DFT results

We ran PBEsol+D3(BJ) on Ga$_3$Al$_2$P$_2$As$_3$(100) (Imm2) (6.0 Å film) and found that its computed E$_g$ is 0.37 eV. When NbMoO$_4$ (niobium molybdenum oxide) (Cm) is calculated with PBE+D3(BJ), the computed E$_g$ is 0.00 eV. When Sr(OH)2·H2O (Pm) is calculated with DFT-HSE06, the computed E$_g$ is 6.49 eV. We ran HSE06@PBE on wurtzite CdSe and found that its computed E$_g$ is 1.45 eV. As measured, it has a band gap of 1.7 eV (300 K). We ran DFT-HSE06 on CsHgCl$_3$ (cesium mercury chloride) (P3$_1$21) and found that its computed E$_g$ is 2.23 eV. When antiperovskite Ca$_3$NBi (Pm-3m) is calculated with DFT-PBE, the computed E$_g$ is 0.43 eV. When RbNa$_2$Nb$_3$O$_9$ (rubidium sodium niobium oxide) (Amm2) is calculated with r²SCAN+rVV10, the computed E$_g$ is 2.58 eV. We ran RPBE on LiRuCd$_2$ intermetallic (Fm-3m) (on the lattice of LiRuGa2) and found that its computed E$_g$ is 0.00 eV. We ran DFT-r2SCAN on CsCaHfF$_7$ (cesium calcium hafnium fluoride) (Imma) and found that its computed E$_g$ is 6.12 eV. When Th2AlAs (Cmcm) is calculated with DFT-HSE06, the computed E$_g$ is 0.00 eV. We ran DD-r²SCANH with spin-orbit coupling on Hg$_2$GaTe$_3$I (P1) and found that its computed E$_g$ is 1.61 eV. When CaSnO$_2$ (calcium tin oxide) (P4mm) is calculated with PBE0@PBE, the computed E$_g$ is 2.90 eV. When FeSc$_2$Te$_2$ (iron scandium telluride) (I-42d) (no spin) is calculated with DFT-r2SCAN, the computed E$_g$ is 0.00 eV. When Ca3Hf2Ta2O12 (Pn-3) is calculated with DFT-r2SCAN, the computed E$_g$ is 4.06 eV. We ran PW91 on vacancy-ordered double perovskite Cs$_2$TiCl$_6$ and found that its computed E$_g$ is 2.24 eV. Measurements on Cs2TiCl6 (Fm-3m) find an optical gap of 2.54 eV (film, optical absorption onset). When LiCrPO$_4$ (P2$_1$/m) is calculated with r²SCAN+U+rVV10, the computed E$_g$ is 2.29 eV. When T2-MgAl$_2$C$_2$ is calculated with GW (G₀W₀@PBE), the computed E$_g$ is 2.42 eV. When NaLi$_7$F$_8$ (sodium lithium fluoride) (Fm-3m) is calculated with DFT-PBE, the computed E$_g$ is 8.54 eV. We ran DFT-r2SCAN on TlRaLaF$_6$ (thallium radium lanthanum fluoride) (I4mm) and found that its computed E$_g$ is 4.72 eV. We ran DFT-HSE06 on AgI (silver iodide) (Cm) and found that its computed E$_g$ is 2.27 eV. In experiments on AgI (cubic), the band gap is 2.8 eV. When α-HgCrO$_4$ is calculated with DFT-HSE06, the computed E$_g$ is 2.77 eV. When Ag5Ge (R32) is calculated with DFT-PBEsol, the computed E$_g$ is 0.00 eV. We ran DFT-HSE06 on (HF)$_3$(NF$_3$) (R3) and found that its computed E$_g$ is 9.35 eV. When W$_2$MoSe$_6$ (tungsten molybdenum selenide) (P-62m) is calculated with DFT-r2SCAN, the computed E$_g$ is 1.50 eV. We ran optB86b-vdW on TlCl (Pm-3m) and found that its computed E$_g$ is 2.04 eV. When it is measured, the band gap is 3.2 eV (cubic). When KTe$_4$ (potassium telluride) (R-3) is calculated with DFT-HSE06, the computed E$_g$ is 0.70 eV. When Ca2AsBr (R-3m, no. 166) is calculated with G0W0 with spin-orbit coupling, the computed E$_g$ is 2.71 eV. When GaAlO3 (R3m) (-0.5% biaxial strain in the (0001) plane) is calculated with HSE06@PBE, the computed E$_g$ is 3.66 eV. Measurements on GaAlO3 (alloy, R-3c) find a band gap of 6.45 eV (film, XPS energy-loss onset). When Bi$_2$O$_2$S (Cmce) is calculated with DFT-HSE06, the computed E$_g$ is 1.56 eV. When devitrite (Na$_2$Ca$_3$Si$_6$O$_{16}$) is calculated with DFT-r2SCAN, the computed E$_g$ is 4.97 eV. When L12 ScAl$_3$(111) (14.1 Å film) is calculated with DFT-PBE, the computed E$_g$ is 0.00 eV. When NaBaInAs$_2$ (sodium barium indium arsenide) (I-4m2) is calculated with DFT-HSE06, the computed E$_g$ is 0.29 eV.